Q: What does PET-OMat-S (machine-learned potential) give for CaZr2Pt3 (P4/mmm)?
A: The bulk modulus is 108 GPa.

Task: estimate the HSE06 with spin-orbit coupling where it matters, over all directions result for CuHg2GaS4 (I-4).
Answer: effective mass of electrons 0.12 m_e

Q: What does r2SCAN+rVV10 give for the Ba2CaTe3 (10-10) surface (P-3m1) (terminated by Te (out of BaTe) over Ba (out of BaTe) and CaTe)?
A: The outward relaxation of surface Te atoms relative to the slab center is -0.46 Å.

Task: estimate the r2SCAN result for In3Sn5 (Pmmm).
Answer: formation energy per atom 0.1 eV atom⁻¹

Task: estimate the r2SCAN+rVV10 result for the ordered Sb2Se2.25S0.75 (001) surface (P-1) (terminated by 2 Se over 2 Sb and Se, from the bulk band edges).
Answer: surface ionization potential 5.4 eV

Q: What does r2SCAN give for ScMn6Ge6 (P6/mmm)?
A: The mean atomic volume is 14 Å³/atom.
As measured, ScMn6Ge6 (P6/mmm) has a volume of 14.33 Å³/atom (diffraction).

Task: estimate the r2SCAN+rVV10 result for C5H4Cl2Cu3N3 (P21/m).
Answer: m*_DOS (electrons) 3.2 m_e, conduction-band effective DOS at 300 K 1.5e+20 cm⁻³, energy separation to the next conduction band 0.00 eV, mh 12 m_e, valence-band density-of-states effective mass 13 m_e and Nv at 300 K 1.2e+21 cm⁻³

Task: estimate the r2SCAN+rVV10 with HSE06 band edges result for Al on Si's site in dehydroxylated pyrophyllite (Al2Si4O11) (P-1) (site 2i at 0.41 0.14 0.3) (remark: further charges may be stable).
Answer: 0–0 transition energy for electron capture starting from charge state 0 4.03 eV, relaxation energy for electron capture in charge state 0 1.28 eV, mean phonon energy ħω for electron capture at q = 0 79 meV, lower bound on the Huang–Rhys factor S for electron capture in charge state 0 16.2, classical activation energy for non-radiative electron capture by a centre of charge 0 1.48 eV and emission peak energy for radiative electron capture in charge state 0 2.76 eV

Task: estimate the HSE06 result for a pair made of Si replacing Sc and Si replacing Sc (SiSc–SiSc) in cubic Sc2O3 (remark: some electrons of Si_Sc–Si_Sc(-4) may be the host's own; shallow levels aren't counted).
Answer: most negative thermodynamically stable charge state -4 e

Task: estimate the r2SCAN result for the ScRu2 (10-11) surface (P63/mmc) (terminated by half a plane of Ru over ScRu).
Answer: surface energy 2.3 J m-2

Q: What does r2SCAN+rVV10 give for ordered Sn2Se0.5S2.5 (C2/m) (at 300 kelvin)?
A: The median speed of the phonons responsible for heat conduction along the easiest heat-flow direction is 1.6 km s⁻¹ and the median heat-carrier lifetime in the most thermally conductive direction is 5.2 ps.

Q: What does r2SCAN give for MgSeO3 (Pnma)?
A: The calculated E_gap is 4.7 eV.

Task: estimate the HSE06 result for CsGeSbS4 (P21).
Answer: calculated E_gap 2.8 eV

Q: What does HSE06 give for CaNiGeSi (Cmcm)?
A: The calculated E_gap is 0.0 eV.

Q: What does r2SCAN give for L21 Mn2TiSi?
A: The real dielectric function ε1(633 nm) is 21 and the imaginary dielectric function ε2(633 nm) is 26.

Task: estimate the HISS+SOC result for CaTaNO2 (P4mm).
Answer: effective mass of electrons 0.58 m_e

Task: estimate the RPBE result for Fe3GaTe2 (P63/mmc) (compare: mixture).
Answer: GGA-RPBE energy gap 0.00 eV

Q: What does r2SCAN give for BaCoIrGe2 (I-4m2)?
A: The Fermi-level DOS projected onto Ba 5d orbitals (per eV per Ba atom) is 0.15, the Fermi-level DOS projected onto Co 3d orbitals (per eV per Co atom) is 0.45, the Fermi-level DOS projected onto Ir 5d orbitals (per eV per Ir atom) is 0.18, the Fermi-level DOS projected onto Ge 4s orbitals (per eV per Ge atom) is 0.032 and the Fermi-level DOS projected onto Ge 4p orbitals (per eV per Ge atom) is 0.18.

Q: What does r2SCAN give for Ta2WAu (Cmmm)?
A: The density of states at the Fermi level is 0.51 per eV per atom.

Q: What does r2SCAN+rVV10 give for C9H7IN2O (P-1)?
A: The distance to the convex hull is 289 meV/atom, the cohesive energy is 5.04 eV atom⁻¹, the density ρ is 2.08 g/cm^3 and the ΔEf with SOC is -0.061 eV atom⁻¹.

Q: What does DD-RSH-CAM give for an O vacancy (VO) in PtO2N2 (R-3m)?
A: The (0/-) CTL above the VBM is 2.57 eV, the (0/-) CTL below the CBM is 2.19 eV, the (-/2-) CTL above the VBM is 4.01 eV and the (-/2-) CTL below the CBM is 0.74 eV.

Task: estimate the r2SCAN result for La6MgGe2S14 (P3).
Answer: formation energy per atom -2.0 eV atom⁻¹

Task: estimate the r2SCAN+rVV10 result for C12H24CaCl2N6O7 (C2).
Answer: phonon cut-off frequency ν_max 3691 cm-1, frequency of the uppermost LO branch as q → 0 3691 cm-1, average phonon frequency ⟨ω⟩ 1137 cm-1, Debye temperature ΘD based on the mean phonon frequency ⟨ω⟩ 2181 K, widest phononic band gap 970 cm-1 and zero-point energy 211.5 meV/atom

Task: estimate the PBEsol result for Be2CdS2Se (Cmc21).
Answer: calculated E_gap 2.6 eV